[measured] Ba2YReO6 (Fm-3m, 40 atoms per cell, 18 K, time-of-flight neutron powder diffraction): unit cell volume = 584.3 Å³, or 14.61 Å³ per atom
[measured] Nd2TiO5 (Pnma, 32 atoms per cell, diffraction): unit cell volume = 467.7 Å³, or 14.61 Å³ per atom
[measured] SrB2S4 (P21/c, Z = 4, diffraction): unit cell volume = 522.6 Å³, or 18.67 Å³ per atom
[measured] ZnSb (Pbca, 16 atoms per cell, diffraction): unit cell volume = 390.6 Å³, or 24.41 Å³ per atom